Calculated properties

formula, symmetry, experimental value, method, spin magnetic moment μ_S on the chromium atom [μ_B]
orthorhombic CrB, -, -, PBE0, 1.33
MgCr2O4, Cmcm, "MgCr2O4 (I41/amd): ordered moment 2.08 μB (for Cr, neutron diffraction)", vdW-DF-cx, 2.23